| crystal | space group | system | method | result | measured |
|---|---|---|---|---|---|
| titanium niobium nickel carbide Ti2Nb2Ni2C | I-4m2, No. 119 | - | DFT-r2SCAN | per-atom electron population of the occupied C(2p) states 3.3; occupied C 2p band center relative to the Fermi level -3.91 eV | - |
| zinc molybdenum nitride ZnMoN2 | P6_3/mmc, No. 194 | conduction electrons | HSE06 with spin–orbit coupling | S (600 K, doping 1e+18 cm⁻³) -654 uV/K; S (600 K, doping 1e+19 cm⁻³) -456 uV/K; S (600 K, doping 1e+20 cm⁻³) -262 uV/K; S (600 K, doping 1e+21 cm⁻³) -103 uV/K | - |
| Mg2TiSiN4 | Pmn21 | at 300 K | DFT-r2SCAN | κL ∥ a (within one 100 nm grain) 24 W/(m·K); b-axis κph within one 100 nm crystallite 17 W/(m·K); κL along c in a single 100 nm grain 25 W/(m·K) | - |
| F4O4TeZn3 | P2/c, No. 13 | - | r2SCAN+rVV10 | computed band gap Eg 2.11 eV | - |
| Ni12Sn3Bi | P4/mmm | - | DFT-r2SCAN | zz component of the Bi electric-field-gradient tensor in its principal axis system 6.85 ×10²¹ V/m²; Bi quadrupolar asymmetry parameter ηQ 0.00; size of the Bi NMR quadrupolar coupling CQ 69.9 MHz; highest-frequency Bi NQR line 11.6 MHz | - |
| ScVRh2Sb2 | Pmn21 | - | DFT-r2SCAN | electron effective mass along the c axis 0.94 m_0; electron effective mass along [100] 1.1 m_0; electron effective mass me* along the b direction 5.7 m_0 | - |
| I3IrTe6 | R-3c, No. 167 | temperature: 300 K | r2SCAN+rVV10 | third-order force as a percentage of the second-order force for classical thermal displacements 17; percentage contribution of four-phonon processes to the scattering of heat-carrying phonons 16; percentage contribution of tunneling to thermal conductivity 9 | - |
| yttrium rhodium bromide Y7RhBr12 | R-3, No. 148 | - | r2SCAN+rVV10 | C11 45.5 GPa; C12 14.1 GPa; C13 12.2 GPa; C33 20.9 GPa; C44 16.8 GPa; C14 6.7 GPa | - |
| GdMoB4 | Pbam | - | DFT-r2SCAN | energy above the ground-state hull 0.0 meV per atom; E_coh 6.37 eV atom⁻¹; D_calc 7.65 g/cm^3 | - |
| α-mercuric sulfide | - | - | DFT (LDA) | average volume per atom 21.9 Å^3/atom | volume 23.55 Å³/atom (diffraction) |
| Mn-Ni-Zn compound MnNi14Zn | Amm2, No. 38 | - | DFT-r2SCAN | mean atoms-in-molecules (AIM) basin volume for Mn 10.0 Å^3; mean atoms-in-molecules (AIM) basin volume for Ni 10.9 Å^3; mean atoms-in-molecules (AIM) basin volume for Zn 10.6 Å^3 | - |
| BiMg2IrO8 | Cmmm | at 300 K | DFT-r2SCAN | κL ∥ a (within one 100 nm grain) 6.3 W/(m·K); b-axis κph within one 100 nm crystallite 5.0 W/(m·K); κL along c in a single 100 nm grain 11 W/(m·K) | - |